Simulation summary

[r2SCAN+D3(BJ)] geikielite (MgTiO3) (space group R-3), In substituting for Ti, 1 in 8: calculated largest gap near E_F = 3.710 eV, calculated gap between the highest occupied and lowest unoccupied levels = 0.000 eV; vs measured: undoped MgTiO3 (R-3): band gap = 3.7 eV (298 K)
[PBEsol] fergusonite LaNbO4 (space group C2/c): calculated largest gap near E_F = 3.624 eV, calculated gap between the highest occupied and lowest unoccupied levels = 3.624 eV; vs measured: optical gap = 4.35 eV (from a fit that allows for excitons, at an unstated temperature, by diffuse reflectance, on a powder)
[LDA] pyrite-type GeN2 (space group #205): calculated largest gap near E_F = 2.944 eV, calculated gap between the highest occupied and lowest unoccupied levels = 2.944 eV
[HSE06@PBE] SnO2 (space group P1), N substituting for O (site 6 of 8), 12.5% N: calculated largest gap near E_F = 2.991 eV, calculated gap between the highest occupied and lowest unoccupied levels = 2.991 eV, total spin magnetic moment of the cell = 1 μB; vs measured: SnO2 (P42/mnm): band gap = 3.5 eV (n-type electrode)
[r2SCAN+rVV10] Sr5SSe4 (space group #139), V_{Se}[0] (site 2 of 2), 30-atom cell: calculated largest gap near E_F = 1.915 eV, calculated gap between the highest occupied and lowest unoccupied levels = 0.172 eV
[HSE06] ZrNb3O6 (space group R-3): calculated largest gap near E_F = 1.956 eV, calculated gap between the highest occupied and lowest unoccupied levels = 1.956 eV
[GW (G0W0@r2SCAN)] Ge3Si11 (space group #8), Si_{Ge}[0] (site 3 of 3), 28-atom cell: calculated largest gap near E_F = 1.102 eV, calculated gap between the highest occupied and lowest unoccupied levels = 1.102 eV
[HSE06] NbVO4 (space group #13): calculated largest gap near E_F = 2.439 eV, calculated gap between the highest occupied and lowest unoccupied levels = 2.439 eV, highest spin magnetic moment among all atomic sites = 1.646 μB
[HSE06] AlSc7N8 (space group #10), V_{Sc}[0] (site 2 of 5), 32-atom cell (remark: doubtful: the moment doesn't fit the electron count, so bands are partly filled on this k-mesh): calculated largest gap near E_F = 0.887 eV, calculated gap between the highest occupied and lowest unoccupied levels = 0.000 eV, total spin magnetic moment of the cell = 2.497 μB, highest spin magnetic moment among all atomic sites = 0.283 μB
[HSE06] LuCsTe2 (space group #194): calculated largest gap near E_F = 2.055 eV, calculated gap between the highest occupied and lowest unoccupied levels = 2.055 eV
[vdW-DF-cx] Cs4SSe (space group #166): calculated largest gap near E_F = 1.890 eV, calculated gap between the highest occupied and lowest unoccupied levels = 1.890 eV
[TM] MnSb2S4 (space group #2) (remark: not the ground state): calculated largest gap near E_F = 0.763 eV, calculated gap between the highest occupied and lowest unoccupied levels = 0.763 eV; vs measured: MnSb2S4 (phase not stated): band gap = 1.0 eV (600 to 750 K, thermal gap, electrical conductivity)